* 1T'-MoTe$_{2}$ (001) on CdTe (110): r2SCAN+rVV10 (remark: this method failed a lab check: work of separation) interface separation energy 0.24 J m-2
* monoclinic AgZnGaSe$_{3}$ [Cm, #8]: r2SCAN+rVV10 percentage lattice strain Δa/a at 1% volume dilatation 0.29, relative change in lattice constant b (%) for a volume expansion of 1% 0.40, linear strain along c (%) per 1% increase in volume 0.29
* hexagonal Na$_{3}$Sr$_{3}$GaAs$_{4}$ [P6$_{3}$mc, #186]: r2SCAN+rVV10 gallium 4s occupation number per atom 1.1, occupied Ga 4s band centre relative to the VBM -6.98 eV, gallium 4p occupation number per atom 2.1, arsenic 4s occupation number per atom 1.7, occupied As 4s band centre relative to the VBM -9.80 eV, arsenic 4p occupation number per atom 4.6
* trigonal Li$_{2}$EuSiO$_{4}$ [P3$_{1}$21, #152], temperature: 300 K: DFT (r2SCAN) phonon thermal conductivity along the a axis 3.5 W m-1 K-1, κ$_{L}$ along b 3.5 W m-1 K-1, lattice thermal conductivity along [001] 3.3 W m-1 K-1
* a-In$_{0.47}$Ga$_{0.37}$Zn$_{0.16}$O$_{1.42}$: r2SCAN+rVV10 (remark: a learned potential made the glass) mass density ρ$_{m}$ 6.10 g/cc
* trigonal Cs$_{2}$AgNpI$_{6}$ [P$\bar{3}$m1, #164]: r2SCAN+rVV10 ΔH$_{f}$ -1.4 eV atom⁻¹
* cubic CsFeO$_{2}$: r2SCAN+U density of states effective mass for electrons 20 m₀, effective density of states for electrons at T = 300 K 2.2e+21 per cm³, energy offset of the next same-spin conduction band 0.03 eV, hole mass 5.9 m₀, density of states effective mass of holes 14 m₀, 300 K effective density of valence-band states N$_{V}$ 1.4e+21 per cm³
* Ta$_{2}$GaC MAX phase [P6$_{3}$/mmc, #194]: DFT (r2SCAN) sum of the 0 K compliance matrix elements S$_{11}$ and S$_{12}$ 3.32 1/TPa, elastic compliance S$_{13}$ at 0 K -1.62 1/TPa, elastic compliance S$_{33}$ at 0 K 4.72 1/TPa
* tetragonal Eu$_{3}$BN$_{3}$ [P4/mmm, #123]: hybrid DFT (HSE06) calculated band gap in one spin channel 2.38 eV
* orthorhombic Co$_{2}$P: DFT (r2SCAN) mean atomic volume 11 Å3/atom [experimental value: volume 10.92 Å³/atom (diffraction)]
* rhombohedral Sc$_{2}$SbAs [R$\bar{3}$m, #166]: DFT (r2SCAN) ΔH$_{f}$ -1.3 eV atom⁻¹
* MgPd (110) on LaGaO$_{3}$ (001): r2SCAN+rVV10 (remark: this method failed a lab check: work of separation) interface separation energy 1.67 J m-2
* scheelite-type LuVO4 [I41/a]: hybrid DFT (HSE06) lattice constant a 4.982 Å, unit cell dimension c 11.07 Å, crystallographic density D$_{x}$ 7.006 g/cc, avg. NN distance r$_{NN}$ 1.815 Å [experimental value: LuVO4 (zircon-type, I41/amd): density 6.266 g/cm³ (single crystal, 296 K, X-ray density, single-crystal X-ray diffraction)]
* half-Heusler MnPtSn: revPBE lattice constant a 6.262 Å [experimental value: a = 6.263 Å (diffraction)]
* tetragonal Fe$_{4}$Pt$_{15}$Cu [P4/mmm, #123]: DFT (r2SCAN) average atomic basin volume of iron from Bader analysis 9.5 Å³, average atomic basin volume of platinum from Bader analysis 16.3 Å³, average atomic basin volume of copper from Bader analysis 10.1 Å³
* monoclinic YScAl$_{2}$N$_{4}$ [P2/m, #10]: PBEsol on HSE06 bands+SOC mean mobility of electrons over crystal directions at 300 K 359.4 cm²/Vs, average electron mobility in the strained plane at 300 K 359.8 cm²/Vs, out-of-plane component of the electron mobility μ$_{n}$ under in-plane strain (300 K) 358.6 cm²/Vs, hole mobility μ$_{h}$ at 300 K (averaged over directions) 241.6 cm²/Vs, 300 K average hole mobility in the plane of the applied strain 265.7 cm²/Vs, hole mobility μ$_{⊥}$ at 300 K (perpendicular to the strain plane) 193.3 cm²/Vs
* Zr2IrPt5 [Pbam]: DFT (r2SCAN) mean interband ε″ (800–2500 nm) 22
* a-In$_{2}$O$_{3}$-HfO$_{2}$-SiO$_{2}$ (27.9 mol% HfO$_{2}$ and 25 mol% SiO$_{2}$, balance In$_{2}$O$_{3}$): r2SCAN+rVV10 (remark: a learned potential made the glass) mass density ρ$_{m}$ 6.57 g/cc
* pyrargyrite Ag$_{3}$SbS$_{3}$: DFT (r2SCAN) refractive index n$_{⊥}$ for polarisation normal to c 2.973, refractive index for polarisation parallel to the c-axis 2.811 [experimental value: refractive index 2.758 (pyrargyrite, at 5300 nm, in the basal plane), refractive index 2.88 (pyrargyrite, at 589 nm, along c)]
* tetragonal TiTaCrRh [P4mm, #99]: DFT (r2SCAN) EFG V$_{zz}$ (Ti) -0.57 ×10²¹ V/m², (V$_{xx}$ − V$_{yy}$)/V$_{zz}$ at the Ti site 0.00, magnitude of C$_{Q}$(Ti) 3.38 MHz, highest-frequency Ti NQR line 0.724 MHz, EFG V$_{zz}$ (Ta) 2.38 ×10²¹ V/m², (V$_{xx}$ − V$_{yy}$)/V$_{zz}$ at the Ta site 0.00
* Y3Zn3Si [Imm2]: DFT (r2SCAN) (remark: metallic, and in good metals electrons carry most of the heat) bulk-to-shear modulus ratio 1.64, longitudinal wave velocity 4.98 km s⁻¹, transverse sound velocity 2.89 km s⁻¹, Debye sound velocity v$_{D}$ 3.20 km s⁻¹, θ$_{D}$ 341 K, κ$_{ph}$,min 0.76 W m-1 K-1
* tetragonal CaPt$_{2}$In$_{7}$ [I4/mmm, #139]: DFT (r2SCAN) free-carrier plasma energy without interband screening 5.97 eV, minimum unscreened ħω_p over polarizations 5.15 eV, lowest volume plasmon energy E$_{p}$ 12.16 eV, plasmonic quality factor −ε$_{1}$/ε$_{2}$ at 633 nm 0.58, solar absorptance of an opaque sample 25 %, T$_{lum}$ (film thickness 10 nm) 23 %
* monoclinic SrPdAl$_{11}$ [C2/m, #12]: DFT (r2SCAN) elastic constant C$_{46}$ -7.1 GPa
* trigonal Ra$_{3}$CaAm$_{2}$O$_{9}$ [P$\bar{3}$m1, #164]: hybrid DFT (HSE06) calculated E$_{g}$ 3.0 eV